Task: estimate the DFT-r2SCAN result for orthorhombic RhPaGe (Pnma, #62).
Answer: V/N 19 Å3/atom

Task: estimate the r²SCAN+rVV10 result for trigonal PdLaBr (P-3m1, #164).
Answer: V/N 29 Å3/atom

Task: estimate the DFT-HSE06 result for Cu2HgSnTe4 (I-42m) (+2.25% biaxial strain in the (001) plane).
Answer: V/N 31 Å3/atom

Task: estimate the r²SCAN+rVV10 result for monoclinic PdKI6 (C2/m, #12).
Answer: V/N 37 Å3/atom

Q: What does PET-OMAD-S (machine-learned potential) give for tetragonal Cd2OTe (I-42d, #122) (+1.5% equibiaxial strain in (100))?
A: The V/N is 23 Å3/atom.

Q: What does DFT-r2SCAN give for cubic Cd4Ag3F12 (Im-3, #204)?
A: The V/N is 16 Å3/atom.

In experiments on MoS2 (R3m), the volume is 17.73 Å³/atom (diffraction).
Task: estimate the r²SCAN+rVV10 result for rhombohedral molybdenum disulphide.
Answer: V/N 18 Å3/atom

Q: What does DFT-r2SCAN give for trigonal BiTiHfP (P-3m1, #164)?
A: The V/N is 20 Å3/atom.

Q: What does r²SCAN+U give for monoclinic CoCu2F6 (Cc, #9)?
A: The V/N is 12 Å3/atom.

Q: What does DFT-r2SCAN give for rhombohedral YCeP2 (R-3m, #166)?
A: The V/N is 24 Å3/atom.

Task: estimate the SevenNet-0 (machine-learned potential) result for orthorhombic Ge7C (Pmm2, #25) (remark: doubtful: it relaxed to a cell whose proportions differ from the given one's by over 8%).
Answer: V/N 20 Å3/atom

Task: estimate the rMS-RPBEl result for Nb3Hg (Pm-3n).
Answer: V/N 18 Å3/atom